An interstitial H atom in hexagonal LiNbO2 (lithium niobite) (space group P6_3/mmc, #194) (at the defect's most favorable μ limit) was studied in r2SCAN with HSE06 band edges, where its formation energy at the VBM for charge state +1 equals 1.77 eV, its formation energy at the VBM for charge state 0 equals 3.28 eV and its formation energy at the VBM for charge state -1 equals 5.33 eV.

Magnéli phase Ti5O9 was studied in r2SCAN+U, where its average volume per atom equals 11 A^3/atom. As measured, Ti5O9 (P-1) has a volume of 10.61 Å³/atom (diffraction).